First-principles data

- NiFe2(PO4)3 [R-3c], at 600 K: r²SCAN+U median phonon MFP for thermal transport 10 nm, median speed of heat-carrying phonons 3.5 km s⁻¹, median lifetime of heat-carrying phonons 3.1 ps
- hafnium titanium nickel antimonide (Hf₂TiNi₄Sb₄) [I4̄2m], p-type carriers: HSE06+SOC S at carrier concentration 1e+18 cm⁻³ and T = 900 K 100 uV/K, S at carrier concentration 1e+19 cm⁻³ and T = 900 K 427 uV/K, S at carrier concentration 1e+20 cm⁻³ and T = 900 K 300 uV/K, S at carrier concentration 1e+21 cm⁻³ and T = 900 K 142 uV/K
- Bi3PTe2Br2 [R3m]: rev-vdW-DF2 mass density 6.92 g/cm^3
- CoCu intermetallic [P3̄m1]: PBEsol mass density 9.38 g/cm^3, formation energy ΔEcp relative to the most competing phases 50 meV/atom, DOS(EF) 0.74 per eV per atom
- zirconium iron silicide (Zr₄FeSi) [P4/mcc]: r²SCAN net magnetization 0.083 T, electron spin polarisation at εF -2 %
- calcium tin telluride (CaSn₅Te₆) [C2/m]: r²SCAN+rVV10 principal EFG component Vzz at the Ca site -0.013 ×10²¹ V/m², η of the EFG at Ca 0.47, magnitude of e²qQ/h at the Ca site 0.013 MHz, Ca NQR frequency ν_NQR (highest line) 0.003 MHz
- NiAs-type cobalt monoantimonide, (112̄0) slab, 5.7 Å thin film: HSE06 (remark: doubtful) work function 4.66 eV
- ScHf2ZnN [P4/mmm]: r²SCAN CIELAB lightness L* 75, CIELAB a* 2, b* value -7, chroma C* 7
- La3AgAl3Ge2 [P-62m]: r²SCAN number of 5d electrons per lanthanum atom in filled states 2.2, La 5d-band center vs. EF (occupied states) -2.28 eV, number of 4f electrons per lanthanum atom in filled states 0.2, La 4f-band center vs. EF (occupied states) -1.67 eV, number of 4d electrons per silver atom in filled states 9.6, Ag 4d-band center vs. EF (occupied states) -5.77 eV
- yttrium scandium oxide (Y₃ScO₆) [R3̄]: r²SCAN mean atomic volume 14.1 Å^3/atom
- Rh₃Sb₂As₂ [P2₁/c]: r²SCAN ħω_p 2.75 eV, √⟨v_F²⟩ 3.12 ×10⁵ m/s, resistivity–mean free path product (ρλ) 22.6 ×10⁻¹⁶ Ω m², lowest plasma frequency ωp 2.48 eV, ħω_p (max) 2.95 eV, best-axis ρλ 19.7 ×10⁻¹⁶ Ω m²
- yttrium iridium fluoride (YIrF₇) [P2₁/c]: r²SCAN elastic constant C46 -20.7 GPa
- C4H8N10O8 [P-1], -1.5% biaxial strain in the (001) plane: rVV10 mean atomic volume 9.5 Å^3/atom; vs experiment: unstrained C4H8N10O8 (P-1): volume = 9.79 Å³/atom (296 K, diffraction)
- PuNi3-type Fe₃Th [R3̄m]: r²SCAN (remark: metallic, and in good metals electrons carry most of the heat) bulk-to-shear modulus ratio 2.29, longitudinal wave velocity 4.10 km s⁻¹, shear-wave speed cs 2.15 km s⁻¹, average sound speed v_avg 2.41 km s⁻¹, Debye temp. 282 K, theoretical minimum κL 0.73 W/(m K)
- AgLaGeTe₃ [P2₁/m]: r²SCAN+rVV10 VBM-referenced center of mass of the occupied Ge 4s partial DOS -6.89 eV, number of 4p electrons per germanium atom in filled states 2.1, number of 5s electrons per tellurium atom in filled states 1.7, VBM-referenced center of mass of the occupied Te 5s partial DOS -10.86 eV, number of 5p electrons per tellurium atom in filled states 4.4, VBM-referenced center of mass of the occupied Te 5p partial DOS -2.28 eV
- La₄SiTe₃ [Cmmm]: r²SCAN net magnetization 0.00 μB per atom
- C₉H₅N [P1̄], under 3 GPa pressure: HSE06+D3(BJ) (remark: doubtful: the cell isn't fully relaxed) calculated band gap Eg 3.80 eV
- strontium vanadium nitride (Sr₂VN₃) [Cmce]: r²SCAN shifted to the HSE06 gap refractive index in the long-wavelength limit 2.48, high-frequency dielectric constant 6.15, refractive index n (λ = 589 nm) 2.71, double refraction at long wavelengths 0.057, birefringence at a wavelength of 589 nm 0.094, photon energy at which the direct absorption coefficient reaches 1 μm⁻¹ 2.49 eV
- Pm-3n Cr3Si(110) on F-43m ZnS(110): r²SCAN+rVV10 with HSE06 band edges (remark: this method failed a lab check: a barrier's change between two metals on one substrate) n-type barrier height 1.21 eV, p-type barrier height 2.19 eV
- strontium lanthanum aluminum oxide (SrLaAl₃O₇) [Cmm2]: r²SCAN centre of the most intense infrared absorption band 787 1/cm, intensity of the strongest infrared line 942 km/mol, total infrared intensity 7891 km/mol, highest infrared-active longitudinal optical mode frequency 960 1/cm
- BeAg₂GeS₄ [I4̄], Ge vacancy defect (Vac_{Ge}), in the growth environment that most promotes this defect: r²SCAN with HSE06 band edges (remark: further charges may be stable) energy of defect formation with the Fermi level at the gap centre 2.40 eV
- hafnium(IV) silicate [I4₁/amd], Al-for-Si substitution complexed with a N-for-O substitution (Al_{Si}–N_{O}): r²SCAN Eb for Al_{Si}[−1] + N_{O}[+4] -> (Al_{Si}-N_{O})[+3] (> 0 is attractive) 4.15 eV, Eb for Al_{Si}[−1] + N_{O}[0] -> (Al_{Si}-N_{O})[−1] (> 0 is attractive) -0.28 eV, Eb for Al_{Si}[−1] + N_{O}[−1] -> (Al_{Si}-N_{O})[−2] (> 0 is attractive) -1.01 eV
- non-crystalline Ti₃₃.₃₃O₆₆.₆₇ (at.%), Cd-for-Ti substitution (Cd_{Ti}), mean of the individual site values: HSE06 (remark: this method missed its lab check; a learned potential made the glass; only 2 of 6 sites gave a value) vertical (Franck–Condon) -1 → -2 transition level above the VBM 2.76 eV, vertical charge transition level below the CBM, charge -1 to -2 1.51 eV
- Sr3Ga2O6 [P21], (001) surface: r²SCAN+rVV10 surface ionization potential (semilocal DFT) 5.33 eV, surface EA (semi-local DFT) 2.14 eV
- Ag2In2SeSTe2 [R3m], 1 + 1 superlattice: HSE06 calculated band gap Eg 0.00 eV
- YAu₇Al₅ intermetallic [Imm2]: r²SCAN reflectivity for light of wavelength 450 nm 61 %, reflectivity for light of wavelength 550 nm 67 %, reflectivity for light of wavelength 633 nm 68 %, reflectivity for light of wavelength 650 nm 69 %
- strontium palladium arsenide (Sr₂Pd₅As₃) [Ibam]: r²SCAN principal EFG component Vzz at the Sr site -1.33 ×10²¹ V/m², η of the EFG at Sr 0.65, magnitude of e²qQ/h at the Sr site 9.79 MHz, Sr NQR frequency ν_NQR (highest line) 1.57 MHz
- Ga₈Al₃ intermetallic [C2/m]: r²SCAN elastic constant C44 10.5 GPa, elastic constant C55 9.5 GPa, elastic constant C66 3.6 GPa, elastic constant C15 -4.8 GPa, elastic constant C25 2.9 GPa, elastic constant C35 3.2 GPa
- Na2SnTeO6 [P-31c]: r²SCAN elastic constant C11 181 GPa, elastic constant C12 115 GPa, elastic constant C13 18.4 GPa, elastic constant C33 81.1 GPa, elastic constant C44 7.3 GPa, elastic constant C15 2.1 GPa
- lithium manganese neptunium oxide (Li₂MnNpO₆) [R3]: HSE06 calculated band gap Eg 2.67 eV
- ZrBeHg intermetallic [Cmcm]: r²SCAN Zr 4d partial density of states at the Fermi level per eV per Zr atom 0.78, Hg 5d partial density of states at the Fermi level per eV per Hg atom 0.018
- Sc₂Ru₂Al intermetallic [Immm], -0.8% isotropic strain within the (001) plane: r²SCAN wavenumber of the lowest-lying optical phonon at the Brillouin zone centre (negative if imaginary) 114.0 1/cm